Calculated properties

1. cubic ordered V₃As₀.₂₅P₀.₇₅ (space group Fm3̄, cubic): PBEsol+DMFT electronic specific heat coefficient C_el/T 5.128 mJ/(mol K²)
2. tetragonal Ru₂AlSn (space group P4/mmm, tetragonal): DFT (r2SCAN) energy above hull (E_hull) 21 meV/atom, energy of cohesion 5.26 eV/atom, N(E_F) 0.32 per eV per atom, band value of the electronic specific heat coefficient 3.04 mJ/(mol K²), density ρ 9.74 g/cm3, SOC-corrected formation energy -0.394 eV/atom
3. tetragonal CaCo₂Sn₂ (space group I4/mmm, tetragonal): PBEsol+DMFT electronic specific heat coefficient C_el/T 9.100 mJ/(mol K²)
4. monoclinic NbMnPd₄ (space group C2/m, monoclinic): DFT (r2SCAN) energy above hull (E_hull) 73 meV/atom, energy of cohesion 4.75 eV/atom, N(E_F) 0.52 per eV per atom, band value of the electronic specific heat coefficient 7.44 mJ/(mol K²), density ρ 10.42 g/cm3
5. Ta2Nb5 (space group I4/mmm), (110) surface, 4.6 Å film: PBEsol+DMFT electronic specific heat coefficient C_el/T 25.935 mJ/(mol K²)
6. Co3GaC (space group Pm-3m): PBEsol+DMFT electronic specific heat coefficient C_el/T 8.815 mJ/(mol K²)
7. LaNi2SnN (space group Cmcm): DFT (r2SCAN) energy above hull (E_hull) 94 meV/atom, energy of cohesion 4.90 eV/atom, N(E_F) 0.55 per eV per atom, band value of the electronic specific heat coefficient 6.50 mJ/(mol K²), density ρ 7.90 g/cm3, SOC-corrected formation energy -0.641 eV/atom
8. monoclinic K₂ScPaS₄ (space group P2/m, monoclinic): DFT (r2SCAN) energy above hull (E_hull) 50 meV/atom, energy of cohesion 4.86 eV/atom, N(E_F) 0.41 per eV per atom, band value of the electronic specific heat coefficient 7.68 mJ/(mol K²), density ρ 4.05 g/cm3, SOC-corrected formation energy -1.869 eV/atom
9. tetragonal Sr₅Zn₂Ga (space group I4/mcm, tetragonal): DFT (r2SCAN) energy above hull (E_hull) 6 meV/atom, energy of cohesion 2.07 eV/atom, N(E_F) 0.55 per eV per atom, band value of the electronic specific heat coefficient 10.32 mJ/(mol K²), density ρ 3.73 g/cm3
10. Hf3IrZn2 (space group P-3m1): DFT (r2SCAN) energy above hull (E_hull) 86 meV/atom, energy of cohesion 5.32 eV/atom, N(E_F) 0.59 per eV per atom, band value of the electronic specific heat coefficient 8.40 mJ/(mol K²), density ρ 13.52 g/cm3, SOC-corrected formation energy -0.472 eV/atom
11. ScVCo2Sb2 (space group Pmn21): DFT (r2SCAN) vibrational contribution to the entropy at 50 K 10.2 J/(mol K), vibrational contribution to the entropy at 100 K 45.0 J/(mol K), vibrational contribution to the entropy at 200 K 116.4 J/(mol K), vibrational contribution to the entropy at 298 K 169.2 J/(mol K), vibrational contribution to the entropy at 600 K 268.8 J/(mol K), vibrational contribution to the entropy at 1000 K 344.4 J/(mol K)
12. orthorhombic FePd₂Pt₃ (space group Cmmm, orthorhombic): DFT (r2SCAN) energy above hull (E_hull) 0.0 meV/atom, energy of cohesion 5.19 eV/atom, N(E_F) 0.65 per eV per atom, band value of the electronic specific heat coefficient 9.12 mJ/(mol K²), density ρ 16.02 g/cm3, SOC-corrected formation energy -0.195 eV/atom
13. monoclinic ZrMo₂O₈ (space group C2/m, monoclinic): r2SCAN+rVV10 vibrational contribution to the entropy at 50 K 22 J/(mol K), vibrational contribution to the entropy at 100 K 68 J/(mol K), vibrational contribution to the entropy at 200 K 161 J/(mol K), vibrational contribution to the entropy at 298 K 234 J/(mol K), vibrational contribution to the entropy at 600 K 394 J/(mol K), vibrational contribution to the entropy at 1000 K 526 J/(mol K) [experiment: ZrMo2O8 (cubic, Pa-3): standard entropy = 254.3 J/(mol K) (298.15 K, small chemical and phase impurities present)]
14. orthorhombic PdPt₃Ga (space group Cmcm, orthorhombic): DFT (r2SCAN) energy above hull (E_hull) 38 meV/atom, energy of cohesion 5.15 eV/atom, N(E_F) 0.71 per eV per atom, band value of the electronic specific heat coefficient 8.40 mJ/(mol K²), density ρ 16.94 g/cm3, SOC-corrected formation energy -0.338 eV/atom
15. orthorhombic Tm₃Ru (space group Pnma, orthorhombic): DFT (r2SCAN) energy above hull (E_hull) 0.0 meV/atom, N(E_F) 0.54 per eV per atom, band value of the electronic specific heat coefficient 5.08 mJ/(mol K²), density ρ 10.14 g/cm3
16. spinel CuRh₂Se₄: PBEsol+DMFT at 600 K with a fixed double counting, paramagnetic band gap of the paramagnetic state from DMFT 0.0 eV, ratio of the DMFT effective mass to the band mass 1.00, coefficient of the T-linear electronic heat capacity per formula unit in DMFT 13.1 mJ/(mol K²), maximum instantaneous local moment along a single axis (DMFT) 1.19 Bohr magnetons, largest long-lived local moment along one axis in paramagnetic DMFT 0.10 Bohr magnetons [experiment: band gap = 0 eV (a metal, no gap), Sommerfeld coefficient = 21.07 mJ/(mol K²) (at up to 6 K, from the heat capacity, on a polycrystal)]
17. monoclinic Ag₅Au₇ (space group C2/m, monoclinic): DFT (r2SCAN) energy above hull (E_hull) 7 meV/atom, energy of cohesion 3.26 eV/atom, N(E_F) 0.24 per eV per atom, band value of the electronic specific heat coefficient 7.0 mJ/(mol K²), density ρ 15.25 g/cm3, SOC-corrected formation energy -0.062 eV/atom
18. cubic V₆CoAs (space group Pm3̄, cubic): DFT (r2SCAN) energy above hull (E_hull) 62 meV/atom, energy of cohesion 4.73 eV/atom, N(E_F) 1.14 per eV per atom, band value of the electronic specific heat coefficient 21.52 mJ/(mol K²), density ρ 7.14 g/cm3
19. amorphous Ge₀.₃₉Te₀.₀₇Se₀.₅₄: r2SCAN+rVV10 (remark: a learned potential made the glass) vibrational entropy at 300 K 4.86 k_B per atom, phonon zero-point energy 27.2 meV/atom
20. TiVO4 (space group Pmma): PBEsol+DMFT electronic specific heat coefficient C_el/T 63.42 mJ/(mol K²)
21. tetragonal CdSiN₂ (space group I4̄2d, tetragonal): DFT (r2SCAN) softest optical mode frequency at q = 0 (negative if unstable) 127.1 1/cm, orientation-averaged linear thermal expansion coefficient α_L(300 K) 3.840 10⁻⁶/K, overall Grueneisen parameter (T = 300 K) 0.956, C_p(300 K) 66.16 J/(mol K), S_298.15 65.88 J/(mol K)
22. Y3HfN4 (space group Cmmm): r2SCAN, harmonic r2SCAN vibrational entropy at 298 K 166.4 J/(mol K), r2SCAN maximum zone-center phonon frequency without the nonanalytic correction 599 1/cm, max. imag. phonon freq. (r2SCAN, listed as negative, 0 if none) 0 1/cm, r2SCAN frequency of the lowest optical mode at Γ (negative values denote imaginary frequencies) 107 1/cm, mean phonon wavenumber at the r²SCAN level 310 1/cm, zero-point energy (r2SCAN) 57.7 meV/atom
23. Pt₂Cu, film with its surfaces parallel to the (0001) planes, ≈13 Å thick, Pt → Pd substitution at the outermost Pt sites: PBEsol+DMFT electronic specific heat coefficient C_el/T 7.494 mJ/(mol K²)
24. monoclinic Bi₂(SO₄)₃ (space group C2/c, monoclinic): r2SCAN, quasi-harmonic to first order, at constant pressure, with the electrons' part, if any C_p(300 K) from r2SCAN 284 J/(mol K)
25. orthorhombic BaSiO₃: DFT (r2SCAN) ρ(300 K) 4.35 g/cm3, static bulk modulus 60 GPa, 0 K bulk modulus 58 GPa, 300 K bulk modulus 56 GPa, C_p(300 K) 89.5 J/(mol K), specific heat capacity at 300 K 0.421 J/g·K [experiment: density = 4.4 g/cm³, heat capacity = 89.75 J/(mol K) (296.17 K)]
26. V8Ga (space group R-3), double counting: fixed, bands: pbesol, kelvin: 600: PBEsol+DMFT at 600 K with a fixed double counting magnetic-ion contribution to the states at the poorer edge of the DMFT gap (0 if there is no gap or a wide band sets it) 0.00 %, electronic heat capacity coefficient by DMFT 48.51 mJ/(mol K²)
27. trigonal YSiTe₃ (space group P3̄1m, trigonal): r2SCAN+rVV10 vibrational contribution to the entropy at 50 K 35.0 J/(mol K), vibrational contribution to the entropy at 100 K 84.5 J/(mol K), vibrational contribution to the entropy at 200 K 153.5 J/(mol K), vibrational contribution to the entropy at 298 K 199.0 J/(mol K), vibrational contribution to the entropy at 600 K 283.0 J/(mol K), vibrational contribution to the entropy at 1000 K 346.0 J/(mol K)
28. triclinic BaGa₂SiS₆ (space group P1, triclinic): DFT (r2SCAN) vibrational contribution to the entropy at 50 K 38 J/(mol K), vibrational contribution to the entropy at 100 K 103 J/(mol K), vibrational contribution to the entropy at 200 K 214 J/(mol K), vibrational contribution to the entropy at 298 K 296 J/(mol K), vibrational contribution to the entropy at 600 K 458 J/(mol K), vibrational contribution to the entropy at 1000 K 583 J/(mol K)
29. tetragonal ZrTaRu₂ (space group P4/mmm, tetragonal): PBEsol+DMFT electronic specific heat coefficient C_el/T 8.160 mJ/(mol K²)
30. SrCo2SbN (space group Cmcm): DFT (r2SCAN) energy above hull (E_hull) 66 meV/atom, energy of cohesion 4.12 eV/atom, N(E_F) 0.27 per eV per atom, band value of the electronic specific heat coefficient 3.15 mJ/(mol K²), density ρ 6.72 g/cm3, SOC-corrected formation energy -0.405 eV/atom
31. Al2H5F (space group C2): DFT (r2SCAN) orientation-averaged linear thermal expansion coefficient α_L(300 K) 12.09 10⁻⁶/K, overall Grueneisen parameter (T = 300 K) 0.595, C_p(300 K) 88.08 J/(mol K), S_298.15 70.008 J/(mol K)
32. Na4Al3Si3O12 (space group P-43n): DFT (r2SCAN) vibrational contribution to the entropy at 50 K 26 J/(mol K), vibrational contribution to the entropy at 100 K 101 J/(mol K), vibrational contribution to the entropy at 200 K 257 J/(mol K), vibrational contribution to the entropy at 298 K 389 J/(mol K), vibrational contribution to the entropy at 600 K 691 J/(mol K), vibrational contribution to the entropy at 1000 K 950 J/(mol K)